Calculated properties

DFT-r2SCAN predicts that a-Al₀.₆₈Zr₀.₂Y₀.₁₂O₁.₆ (remark: a learned potential made the glass) has an ε_s of 12.173.
DFT-r2SCAN gives tetragonal Sr₂MnCu₃Ge₄ (P-4m2, No. 115) a bulk elastic modulus of 75 GPa.
PBEsol+DMFT predicts that Ru-site Co in tetragonal ScRuAl₅ (P4/mmm, No. 123) (1 in 4) has a max. long-lived d moment (PM state) of 0.080 μB and a max. d-shell μ_inst of 1.348 μB.
r2SCAN with HSE06's shift predicts that amorphous Si39Al37B24 oxynitride with 50% N (remark: a learned potential made the glass) has a theoretical optical band gap E_g from the Tauc plot of 5.080 eV and a refractive index at 633 nm of 1.804.
DFT-r2SCAN predicts that hexagonal Na₃Ca₃GaP₄ (P6₃mc, No. 186) has a theoretical E_gap of 1.14 eV.
SevenNet-0 (machine-learned potential) predicts that hexagonal MgMoN₂ (P6₃/mmc, No. 194) (-3% biaxial strain in the (10-10) plane) has a V/N of 9.6 Å^3/atom. Experimentally, unstrained MgMoN2 (P63/mmc) has a volume of 9.68 Å³/atom (298 K, diffraction).
DFT-r2SCAN predicts that Ba2TiMoO6 (Fm-3m) has a density of states N(E) averaged over approximately E_F ± 0.2 eV of 0.350 states/eV per atom, a G_VRH of 107.9 GPa, a Hill Young's modulus E_H of 270.9 GPa, a C11 of 325.1 GPa, a C12 of 114.1 GPa and a C44 of 109.6 GPa.
G0W0@r2SCAN (with r2SCAN's spin-orbit coupling added) gives GeO2 (Pbca) a theoretical direct bandgap E_g,dir (G0W0 with SOC) of 4.96 eV and a theoretical energy of the minimum direct gap above E_g in G₀W₀ with SO coupling of 0.02 eV.